Computed values

* Ni2ZrSi2 [I4/mmm, no. 139], +1.2% equibiaxial strain in (001): DFT (LDA) electronic density of states near the Fermi level (within about 0.2 eV) 0.530 states/eV per atom, elastic strain energy 2.925 meV per atom, mean biaxial stress (tension positive) 2.846 GPa
* HfCu2MgTe4 [I-42m, no. 121], -2% equibiaxial strain in (001): DFT-HSE06 theoretical band gap Eg 1.66 eV
* AuCo2MnN [P4/mmm, no. 123]: DFT-r2SCAN Bader volume averaged over Mn sites 9.3 Å3, Bader volume averaged over Co sites 10.1 Å3, Bader volume averaged over Au sites 20.2 Å3, Bader volume averaged over N sites 8.7 Å3
* Cr2TeSe(10-11) [P-6m2, no. 187]: DFT-r2SCAN γ_surf 0.51 J/m²
* CsK2In3F12 [R-3m]: DFT-HSE06 theoretical band gap Eg 6.68 eV
* PdCuBr6 [C2/m, no. 12]: r²SCAN+rVV10 effective electron mass at 6° to the [101] direction 0.59 m_0, effective electron mass at 4° to the [10−1] direction 8.3 m_0, electron effective mass along b 8.4 m_0
* Be3ZnSe4 [P-43m, no. 215], temperature: 300: Boltzmann equation in r²SCAN+rVV10 average lattice thermal conductivity at room temperature from the Boltzmann transport equation with r2SCAN 28.73 W/m·K, lowest directional κL at room temperature (r2SCAN+vdW) 28.7 W/m·K, max-to-min anisotropy ratio of the phonon thermal conductivity at room temperature from r²SCAN BTE calculations 1.00, r2SCAN BTE mode-averaged phonon linewidth normalized by frequency at room temperature 0.48 %, relative coherence contribution to the lattice thermal conductivity at room temperature (BTE, r2SCAN) 0.65 %
* V2Nb2GeSi [P4mm, no. 99]: DFT-HSE06 B0 208 GPa
* Cs2MgZn2Se4 [C2/m]: r²SCAN+rVV10 energy offset between the first and second valence bands 0.00 eV
* Fm-3m KBr(100) on I222 Ag2BaSnSe4(001): r²SCAN+rVV10 with HSE06 band edges Ev(film) - Ev(substrate) -2.64 eV, Ec(film) - Ec(substrate) 2.00 eV
* ZrO(SO4) [Pnma]: DFT-HSE06 theoretical band gap Eg 5.38 eV
* AlCoF5 [C2/m, no. 12]: DFT-HSE06 theoretical direct band gap 5.19 eV
* PtTe2 [P63mc, no. 186]: DFT-HSE06 theoretical band gap Eg 0.00 eV; vs measured: PtTe2 (layered 1T, P-3m1): band gap 0.5 eV (monolayer, scanning tunneling spectroscopy)
* InAsO4 [P21/c, no. 14]: DFT-r2SCAN Voigt–Reuss–Hill shear modulus 105.4 GPa, polycrystalline Young's modulus (Hill) 268.4 GPa, Poisson's ratio (Voigt–Reuss–Hill average) 0.273, polycrystalline P-wave velocity 7.203 km s⁻¹, polycrystalline shear wave velocity 4.024 km s⁻¹
* Li8N2Te [I41md], Li vacancy, site 16c at 0.19 0.25 0.55: r²SCAN with HSE06 band edges (remark: further charges may be stable) zero-phonon energy for electron capture at a centre of charge 0 2.74 eV, Franck–Condon shift for electron capture at charge 0 0.45 eV, average phonon energy for electron capture in charge state 0 65 meV, lower bound on the electron–phonon coupling strength (Huang–Rhys S) for electron capture at defect charge 0 7.0, classical barrier for nonradiative electron capture in the 0 charge state 2.89 eV, peak photon energy emitted if electron capture by the 0 charge state is radiative 2.29 eV
* InW2O6 [Ima2]: DFT-r2SCAN net spin moment 0.00 μB per atom